First electron affinity
- rubidium: 0.49 eV
- strontium: 0.052 eV
- yttrium: 0.31 eV
- zirconium: 0.43 eV